{"formula": "orthorhombic AgEuMg2", "sg": "Cmcm", "xc": "PBEsol", "ρ_calc [g/cm3]": 5.232, "mean nearest-neighbor separation [angstrom]": 2.915, "unit-cell parameter a [angstrom]": 4.411, "unit-cell parameter b [angstrom]": 10.69, "c [angstrom]": 8.301, "mean separation ⟨d⟩ between silver and its 9 closest neighbors [angstrom]": 2.954}
{"formula": "CaCoFeGe2", "sg": "I-4m2", "xc": "PBEsol", "ρ_calc [g/cm3]": 6.301, "mean nearest-neighbor separation [angstrom]": 2.464, "unit-cell parameter a [angstrom]": 3.966, "c [angstrom]": 10.05, "average distance from the Co site to its 4 nearest neighbors [angstrom]": 2.303}
{"formula": "orthorhombic B6Nb5", "sg": "Cmmm", "xc": "r²SCAN", "ρ_calc [g/cm3]": 7.40, "formation energy with respect to competing phases [meV per atom]": 0, "atomization energy per atom [eV atom⁻¹]": 7.14, "DOS at the Fermi level [per eV per atom]": 0.27}
{"formula": "tetragonal Ag4Li5Sb3", "sg": "I-4m2", "xc": "r²SCAN", "ρ_calc [g/cm3]": 6.23, "formation energy with respect to competing phases [meV per atom]": 23, "atomization energy per atom [eV atom⁻¹]": 2.64, "DOS at the Fermi level [per eV per atom]": 0.01}
{"formula": "NaPr2RuO6", "sg": "P21/c", "xc": "r²SCAN", "ρ_calc [g/cm3]": 6.38, "formation energy with respect to competing phases [meV per atom]": -38}
{"formula": "cubic Co3NiSi8", "sg": "Pm-3m", "xc": "r²SCAN", "ρ_calc [g/cm3]": 5.06, "formation energy with respect to competing phases [meV per atom]": -10, "atomization energy per atom [eV atom⁻¹]": 5.10, "DOS at the Fermi level [per eV per atom]": 0.26}
{"formula": "rhombohedral InN2Y", "sg": "R-3m", "xc": "r²SCAN", "ρ_calc [g/cm3]": 7.08, "formation energy with respect to competing phases [meV per atom]": 80, "atomization energy per atom [eV atom⁻¹]": 4.97}
{"formula": "monoclinic O3Y2", "sg": "C2/m", "xc": "r²SCAN", "ρ_calc [g/cm3]": 5.45, "formation energy with respect to competing phases [meV per atom]": 34, "atomization energy per atom [eV atom⁻¹]": 7.19, "lab value": "density = 5.41 g/cm³ (monoclinic, theoretical (X-ray) density); O3Y2 (Ia-3): cohesive energy = 7.21 eV per atom (with the zero-point motion left in, extrapolated to 0 K, from enthalpies of formation and atomisation)"}
{"formula": "tetragonal CoFe2Ni4W", "sg": "P4/mmm", "case": "superlattice, 1/1 stacking", "xc": "PBEsol", "ρ_calc [g/cm3]": 11.07, "mean nearest-neighbor separation [angstrom]": 2.467, "unit-cell parameter a [angstrom]": 3.489, "c [angstrom]": 7.263, "mean separation ⟨d⟩ between tungsten and its 12 closest neighbors [angstrom]": 2.519, "mean separation ⟨d⟩ between cobalt and its 12 closest neighbors [angstrom]": 2.483}
{"formula": "monoclinic Ca2IrO6Pt", "sg": "C2/m", "xc": "r²SCAN", "ρ_calc [g/cm3]": 8.23, "formation energy with respect to competing phases [meV per atom]": 5, "atomization energy per atom [eV atom⁻¹]": 5.23}
{"formula": "orthorhombic Mg2O4Pt", "sg": "Cmmm", "xc": "PBEsol", "ρ_calc [g/cm3]": 6.599, "mean nearest-neighbor separation [angstrom]": 2.054, "unit-cell parameter a [angstrom]": 5.964, "unit-cell parameter b [angstrom]": 8.520, "c [angstrom]": 3.047, "average distance from the Mg site to its 6 nearest neighbors [angstrom]": 2.135}
{"formula": "orthorhombic BNi", "sg": "Pnma", "xc": "r²SCAN", "ρ_calc [g/cm3]": 7.285, "mean nearest-neighbor separation [angstrom]": 1.947, "unit-cell parameter a [angstrom]": 5.455, "unit-cell parameter b [angstrom]": 2.956, "c [angstrom]": 3.930, "average distance from the Ni site to its 7 nearest neighbors [angstrom]": 2.141, "lab value": "BNi (CrB type, Cmcm): density = 7.13 g/cm³"}
{"formula": "amorphous 75.8SiO2·15.5Li2O·8.7B2O3", "xc": "r²SCAN+rVV10", "remark": "a learned potential made the glass", "density d [g/cm3]": 2.29}
{"formula": "hexagonal MgNa2P2Zn", "sg": "P-6m2", "xc": "r²SCAN", "ρ_calc [g/cm3]": 2.62, "atomization energy per atom [eV atom⁻¹]": 2.58}
{"formula": "tetragonal CsKPb2Tl2", "sg": "P4mm", "xc": "r²SCAN", "ρ_calc [g/cm3]": 6.879, "mean nearest-neighbor separation [angstrom]": 3.382, "unit-cell parameter a [angstrom]": 5.117, "c [angstrom]": 9.175, "mean separation ⟨d⟩ between thallium and its 4 closest neighbors [angstrom]": 3.189}
{"formula": "L21 InPd2Sc", "xc": "r²SCAN", "ρ_calc [g/cm3]": 8.88, "formation energy with respect to competing phases [meV per atom]": -49, "atomization energy per atom [eV atom⁻¹]": 4.54, "DOS at the Fermi level [per eV per atom]": 0.48}